DFT results

[HSE06] C5H9N2O8Y (#20): clamped-ion dielectric permittivity ε(∞) = 2.41, real part of the refractive index = 1.55, birefringence Δn = 0.068, below-gap reflectance = 0.047, αel = 19.5 Å³ per formula unit
[HSE06] SrCa(O2)2 (C2/m): clamped-ion dielectric permittivity ε(∞) = 2.95, real part of the refractive index = 1.72, birefringence Δn = 0.148, below-gap reflectance = 0.070, αel = 7.73 Å³ per formula unit
[HSE06] Ba2B10O17 (#2): clamped-ion dielectric permittivity ε(∞) = 2.64, real part of the refractive index = 1.63, birefringence Δn = 0.079, below-gap reflectance = 0.057, αel = 26.4 Å³ per formula unit
[HSE06] MgMnZrS4 (#74): clamped-ion dielectric permittivity ε(∞) = 6.08, real part of the refractive index = 2.46, birefringence Δn = 0.224, below-gap reflectance = 0.179, αel = 22.6 Å³ per formula unit
[HSE06] FeSnSbO6 (P42nm): clamped-ion dielectric permittivity ε(∞) = 4.35, real part of the refractive index = 2.09, birefringence Δn = 0.117, below-gap reflectance = 0.124, αel = 13.0 Å³ per formula unit
[HSE06] LuCrO4 (#98): clamped-ion dielectric permittivity ε(∞) = 4.21, real part of the refractive index = 2.05, birefringence Δn = 0.225, below-gap reflectance = 0.119, αel = 9.34 Å³ per formula unit
[r2SCAN and r2SCAN+rVV10] CsAlBr4 (Pnma) (remark: has imaginary modes): clamped-ion dielectric permittivity ε(∞) = 2.76, real part of the refractive index = 1.66, birefringence Δn = 0.006, below-gap reflectance = 0.062, αel = 19.3 Å³ per formula unit, max. polar LO freq. = 438 1/cm
[r2SCAN] Ca(PF6)F (#2): clamped-ion dielectric permittivity ε(∞) = 2.02, ionic dielectric constant = 3.74, real part of the refractive index = 1.42, birefringence Δn = 0.017, below-gap reflectance = 0.030, αel = 6.41 Å³ per formula unit
[PBEsol+U] thortveitite-type manganese(II) pyrophosphate: clamped-ion dielectric permittivity ε(∞) = 3.17, ionic dielectric constant = 6.62, real part of the refractive index = 1.78, birefringence Δn = 0.034, below-gap reflectance = 0.079, αel = 12.8 Å³ per formula unit; vs lab value: refractive index 1.695 (at 589 nm)
[r2SCAN] Na4Mg(SCN)6 (P-31c): clamped-ion dielectric permittivity ε(∞) = 2.73, ionic dielectric constant = 2.70, real part of the refractive index = 1.65, birefringence Δn = 0.153, below-gap reflectance = 0.060, αel = 38.7 Å³ per formula unit
[HSE06] Ba3TiSn2O9 (#164): clamped-ion dielectric permittivity ε(∞) = 4.41, real part of the refractive index = 2.10, birefringence Δn = 0.006, below-gap reflectance = 0.126, αel = 26.0 Å³ per formula unit
[r2SCAN and HSE06] Cu3B7O13Br (F-43c): clamped-ion dielectric permittivity ε(∞) = 3.43, real part of the refractive index = 1.85, birefringence Δn = 0.000, below-gap reflectance = 0.089, αel = 22.8 Å³ per formula unit, max. polar LO freq. = 1275 1/cm
[HSE06] Cd4Te3Se (#215): clamped-ion dielectric permittivity ε(∞) = 6.86, real part of the refractive index = 2.62, birefringence Δn = 0.000, below-gap reflectance = 0.200, αel = 41.7 Å³ per formula unit
[HSE06] La2CoCrO6 (#148): clamped-ion dielectric permittivity ε(∞) = 5.42, real part of the refractive index = 2.33, birefringence Δn = 0.045, below-gap reflectance = 0.159, αel = 16.3 Å³ per formula unit
[HSE06] RuTa2O7F (#65): clamped-ion dielectric permittivity ε(∞) = 8.76, real part of the refractive index = 2.96, birefringence Δn = 1.787, below-gap reflectance = 0.245, αel = 22.2 Å³ per formula unit
[HSE06] HP-bismuth(III) oxide: clamped-ion dielectric permittivity ε(∞) = 6.03, real part of the refractive index = 2.46, birefringence Δn = 0.035, below-gap reflectance = 0.178, αel = 12.0 Å³ per formula unit; vs lab value: Bi2O3 (monoclinic, P21/c): refractive index 2.45 (at 589 nm, only one index listed)
[r2SCANh] Rb4NaLu3Ta2O12 (#5): clamped-ion dielectric permittivity ε(∞) = 3.15, frequency of the lowest-lying optic mode at the zone centre = 31 1/cm, maximum zone-center phonon frequency with LO-TO splitting = 728 1/cm
[HSE06] CaRuF6 (R-3): clamped-ion dielectric permittivity ε(∞) = 2.28, real part of the refractive index = 1.51, birefringence Δn = 0.020, below-gap reflectance = 0.041, αel = 8.54 Å³ per formula unit
[HSE06] SrAgBiF6 (#102): clamped-ion dielectric permittivity ε(∞) = 2.37, real part of the refractive index = 1.54, birefringence Δn = 0.047, below-gap reflectance = 0.045, αel = 12.5 Å³ per formula unit
[r2SCAN and r2SCAN+rVV10] tungsten diselenide (#187): clamped-ion dielectric permittivity ε(∞) = 11.2, ionic dielectric constant = 0.12, real part of the refractive index = 3.34, birefringence Δn = 1.393, below-gap reflectance = 0.291, αel = 11.8 Å³ per formula unit; vs lab value: WSe2 (P63/mmc): refractive index 4.5; WSe2 (layered, uniaxial, P63/mmc): size of the birefringence 1.34 (at 1550 nm, optically negative, spectroscopic ellipsometry)
[r2SCAN] triclinic WO3 (P-1): clamped-ion dielectric permittivity ε(∞) = 5.30, frequency of the lowest-lying optic mode at the zone centre = 47 1/cm, maximum zone-center phonon frequency with LO-TO splitting = 1075 1/cm, average frequency ω_avg of the polar lattice vibrations = 153 1/cm; vs lab value: WO3 (P21/c): electronic permittivity 5 (300 K)
[HSE06] spinel ZnFeCrO4 (#74): clamped-ion dielectric permittivity ε(∞) = 4.58, real part of the refractive index = 2.14, birefringence Δn = 0.007, below-gap reflectance = 0.132, αel = 9.58 Å³ per formula unit
[r2SCAN] Cs2CdCr4O14·2H2O (#2): clamped-ion dielectric permittivity ε(∞) = 2.92, ionic dielectric constant = 3.21, real part of the refractive index = 1.71, birefringence Δn = 0.103, below-gap reflectance = 0.068, αel = 39.4 Å³ per formula unit
[r2SCAN] Na2La2Ti3O10 (#139): clamped-ion dielectric permittivity ε(∞) = 4.64, ionic dielectric constant = 119, real part of the refractive index = 2.15, birefringence Δn = 0.164, below-gap reflectance = 0.134, αel = 27.6 Å³ per formula unit
[HSE06] Bi4MgO9 (#13): clamped-ion dielectric permittivity ε(∞) = 5.24, real part of the refractive index = 2.29, birefringence Δn = 0.170, below-gap reflectance = 0.154, αel = 27.8 Å³ per formula unit
[r2SCAN] LiErO2 (P21/c): clamped-ion dielectric permittivity ε(∞) = 3.47, ionic dielectric constant = 9.63, real part of the refractive index = 1.86, birefringence Δn = 0.029, below-gap reflectance = 0.091, αel = 5.37 Å³ per formula unit
[r2SCAN] BaZn3ScGaO7 (P63mc): clamped-ion dielectric permittivity ε(∞) = 3.93, real part of the refractive index = 1.98, birefringence Δn = 0.005, below-gap reflectance = 0.109, αel = 19.8 Å³ per formula unit, max. polar LO freq. = 686 1/cm
[r2SCAN] BaSi2-type barium digermanide: clamped-ion dielectric permittivity ε(∞) = 11.5, ionic dielectric constant = 7.19, real part of the refractive index = 3.40, birefringence Δn = 0.106, below-gap reflectance = 0.297, αel = 17.1 Å³ per formula unit
[r2SCAN and r2SCAN+rVV10] titanium disulfide (#186): clamped-ion dielectric permittivity ε(∞) = 15.4, ionic dielectric constant = 94.7, real part of the refractive index = 3.92, birefringence Δn = 1.936, below-gap reflectance = 0.352, αel = 11.6 Å³ per formula unit; vs lab value: TiS2 (P-3m1): electronic permittivity 13.7 (in the basal plane, infrared reflectivity), refractive index 3.79 (at 589 nm, only one index listed)
[HSE06] ZnTiSb2O6 (#1): clamped-ion dielectric permittivity ε(∞) = 4.69, real part of the refractive index = 2.17, birefringence Δn = 0.139, below-gap reflectance = 0.135, αel = 17.9 Å³ per formula unit
[HSE06] Bi2P4O13 (#15): clamped-ion dielectric permittivity ε(∞) = 3.00, real part of the refractive index = 1.73, birefringence Δn = 0.059, below-gap reflectance = 0.072, αel = 25.3 Å³ per formula unit
[HSE06] tin sesquioxide (#12): clamped-ion dielectric permittivity ε(∞) = 5.03, real part of the refractive index = 2.24, birefringence Δn = 0.568, below-gap reflectance = 0.147, αel = 10.7 Å³ per formula unit